Formula, Symmetry, System, Theory, Result, measured
C19H13NO, P-1, -, r²SCAN+rVV10, EFG tensor eigenvalue Vzz for O -15.8 ×10²¹ V/m²; (Vxx − Vyy)/Vzz at the O site 0.12; unsigned quadrupole coupling constant (QCC) of O 9.76 MHz; O NQR frequency ν_NQR (highest line) 2.92 MHz; EFG tensor eigenvalue Vzz for N -8.49 ×10²¹ V/m²; (Vxx − Vyy)/Vzz at the N site 0.03, -
Bi3In4, R-3, -, r²SCAN+rVV10, average In Bader charge 0.27 e; average Bi Bader charge -0.36 e, -
ZnNb4Ge, P4/mcc, -, r²SCAN, average interband ε₂ between 800 and 2500 nm 41, -
LiVO(PO4)·2H2O, Cmce, -, r²SCAN+U, calculated E_gap 2.21 eV, -
ZrMgN2, I41/amd, "gap: HSE06, wavelength: 589, thickness: 500", "r²SCAN with spin-orbit coupling, by independent particles and with the shift to HSE06's gap, at long wavelengths", independent-particle refractive index with SOC in the long-wavelength limit 2.72; long-wavelength birefringence in the independent-particle approximation with spin-orbit coupling 0.045, -
Rh5Sc2B2P, P4/mbm, -, r²SCAN, shortest Rh–B bond length 2.22 angstrom; shortest Rh–P bond length 2.56 angstrom; shortest Sc–B bond length 2.58 angstrom, -
lithium aluminum selenide, P-3m1, -, DD-r²SCANH, calculated Eg^dir 3.793 eV, "LiAlSe2 (Pna21): band gap = 3.6 eV (powder, optical band gap)"
SnGeO4, Cmmm, "(110) surface, ending in O over Sn, from the bulk band edges", r²SCAN, surface ionisation energy 8.48 eV, -